Computed values

When SrZr2Pt2 (I4/mmm) is calculated with DFT-r2SCAN, the Re εr at 633 nm wavelength is 3.9 and the imaginary part of the dielectric constant at a wavelength of 633 nm is 13.
We ran r2SCAN+rVV10 on Sn6Te5S (C2/m) and found that its Fermi-level DOS including spin-orbit effects is 0.008 per eV per atom.
We ran r2SCAN+U on KCuScF6 (C2) and found that its saturation magnetisation μ_0M_s is 0.081 T.
When HfThCl8 (I-4m2) (under biaxial strain of +1.5% in the (110) plane) is calculated with DFT-r2SCAN, the mean atomic volume is 26 Å3/atom.
We ran DFT-r2SCAN on La7In (Fm-3m) and found that its plasma frequency is 3.10 eV, its √⟨v_F²⟩ is 3.24 ×10⁵ m/s and its resistivity–mean free path product (ρλ) is 17.5 ×10⁻¹⁶ Ω m².
When Ti2RhIr5 (Amm2) is calculated with DFT-r2SCAN, the Ir–Ir nearest-neighbor distance is 2.70 Å, the shortest Rh–Ir bond length is 2.70 Å, the shortest Ti–Ir bond length is 2.71 Å and the shortest Ti–Rh bond length is 2.71 Å.
When neodymium sulfate hydroxide (P21/c) is calculated with r2SCAN shifted to the HSE06 gap, the refractive index (589 nm, 21° from c) is 1.73, the RI at 589 nm (along b) is 1.75 and the principal refractive index at 589 nm (42° from a) is 1.75.
When La2MgRh3Si4 (P-4m2) is calculated with DFT-r2SCAN, the number of electrons in occupied 3p states per Si atom is 2.9 and the centroid of the occupied Si 3p PDOS (EF = 0) is -2.97 eV.
We ran DFT-r2SCAN on Th2Ru6C5 (P4/mbm) and found that its number of electrons in occupied 6d states per Th atom is 2.4, its centroid of the occupied Th 6d PDOS (EF = 0) is -3.27 eV, its number of electrons in occupied 5f states per Th atom is 0.7, its centroid of the occupied Th 5f PDOS (EF = 0) is -1.89 eV, its number of electrons in occupied 4d states per Ru atom is 7.0 and its centroid of the occupied Ru 4d PDOS (EF = 0) is -2.49 eV.
When P-3m1 ZrS2(0001) on Pnnm OsSb2(110) is calculated with r2SCAN+rVV10 with HSE06 band edges, the ΔEv (ZrS2 relative to OsSb2) is -0.43 eV and the ΔEc (ZrS2 relative to OsSb2) is 0.36 eV.
As measured, Ba2InSbSe5 (Cmc21) has a band gap of 1.92 eV (powder). When Ba2InSbSe5 (Cmc21) is calculated with DFT-HSE06, the calculated smallest direct band-gap energy Eg,dir is 2.03 eV, the bandgap calculated with spin–orbit coupling (SOC) is 1.45 eV and the calculated lowest direct bandgap including spin-orbit interaction is 1.97 eV.
We ran DFT-r2SCAN on Pd5Cu (P4/mmm) and found that its frequency of the lowest Γ-point optical mode (negative values denote imaginary frequencies) is 72.07 cm⁻¹.
We ran DFT-r2SCAN on Y4Rh2Pd (I-42d) and found that its DOS at the Fermi level is 0.32 per eV per atom.
We ran DFT-r2SCAN on Nd2GdAuO6 (P-1) and found that its CBM effective mass is 1.90 mₑ.
When NH4CdCl3 (Pnma) is calculated with r2SCAN + SOC, the spin splitting of the valence band is 0.00 meV, the coefficient α of the SOC-induced valence-band spin splitting is 0.00 eV Å, the conduction-band spin splitting Δc is 0.00 meV and the spin-splitting coefficient α for conduction electrons is 0.00 eV Å.
When V4Rh5Sb5 (I-4) is calculated with DFT-HSE06, the calculated smallest direct band-gap energy Eg,dir is 1.42 eV, the bandgap calculated with spin–orbit coupling (SOC) is 1.22 eV and the calculated lowest direct bandgap including spin-orbit interaction is 1.40 eV.